* CsPbI3 (space group Cmcm), (100) surface, 9.4 Å film: HSE06 theoretical E_g 2.96 eV
* C₂₀H₂₀N₄O₆S₂ (space group No. 2): HSE06 theoretical E_g 3.84 eV
* Fe2PdPt (space group Cmmm): HSE06 theoretical E_g 0.00 eV
* In₂CdAg₂ (space group No. 12): r2SCAN theoretical E_g 0.00 eV
* OsBa₂H₆ (space group No. 225): r2SCAN+D3(BJ)-ATM theoretical E_g 2.26 eV
* Zn₁₆AgHf₂ (space group No. 160): r2SCAN theoretical E_g 0.00 eV
* PtRuZrSc (space group No. 216): r2SCAN theoretical E_g 0.00 eV
* Ag2PdF5 (space group Immm): HSE06 theoretical E_g 2.41 eV
* Mo₄S₃SeTe₄ (space group No. 156), (0001) in-plane biaxial strain of -0.8%: r2SCAN+rVV10 theoretical E_g 0.00 eV
* CuCaO₂ (space group No. 11): r2SCAN theoretical E_g 1.07 eV [lab value: CuCaO2 (P4/mmm): band gap 1.5 eV]
* C₁₂H₁₄AgN₃O₃S (space group No. 7): HSE06 theoretical E_g 2.79 eV
* Lu4Al2O9 (space group P21/c): HSE06 theoretical E_g 5.83 eV
* ZrBaTe₃ (space group No. 62): HSE06 theoretical E_g 0.29 eV
* SiGeSb2Se6 (space group R-3), R-3 order with 0% unlike pairs: rev-vdW-DF2 (remark: doubtful: the gap is so narrow that the bands may be crossed or inverted) theoretical E_g 0.11 eV
* GaAgGeSe₄ (space group No. 82): r2SCAN+rVV10 theoretical E_g 0.63 eV [lab value: Ag0.5Ga0.5Ge0.5Se2 (alloy, I-42d): band gap 1.86 eV]
* Co₁₀RhIr₅ (space group No. 21): r2SCAN theoretical E_g 0.00 eV
* CoNi2InSb (space group P-6m2), +0.75% uniaxial strain along [1-100]: r2SCAN theoretical E_g 0.00 eV
* SnVTiTaS₈ (space group No. 10): r2SCAN+D3(BJ) theoretical E_g 0.00 eV
* K₃BP₂(110) surface (space group No. 15), 18.5 Å thick film: HISS theoretical E_g 2.18 eV
* SrTiRuO6 (space group P2): HSE06 theoretical E_g 0.43 eV
* HgHS (space group P21/c): HSE06 theoretical E_g 2.22 eV
* Rb₄PoO (space group No. 63): HSE06 theoretical E_g 1.81 eV
* Sb1.5Rh0.5Se3 (space group Pnma), random alloy: HSE06 (remark: The cell didn't keep the structure that is given, since its atoms moved up to 1.2 Å from their sites, so its values are those of a distorted form) theoretical E_g 0.47 eV
* Na2CdGeS4 (space group I-42m): DD-RSH-CAM theoretical E_g 4.08 eV
* YbFe2O4 (space group R-3m): B3LYP theoretical E_g 0.00 eV [lab value: YbFe2O4 (R-3m): optical gap 0.1 eV (approximate, linear extrapolation of absorption edge, epitaxial film on YSZ, optical absorption)]
* Bi₂DyO₄Br (space group No. 123): HSE06 (remark: 4f levels left out) theoretical E_g 2.24 eV
* GaIn₂P₂As (space group No. 164): mTASK theoretical E_g 0.00 eV
* D022 Pd₃Ta (space group No. 139): r2SCAN theoretical E_g 0.00 eV
* Sc2Nb2Fe2Si3Ge (space group Cm): r2SCAN+rVV10 theoretical E_g 0.00 eV
* InGe₂Te (space group No. 164), start: r²SCAN: GW (G0W0 from r2SCAN) theoretical E_g 0.49 eV
* Cd₂MgSSe₂ (space group No. 156): HSE06 theoretical E_g 1.11 eV
* Mg₄BaO₅ (space group No. 82): r2SCAN theoretical E_g 3.85 eV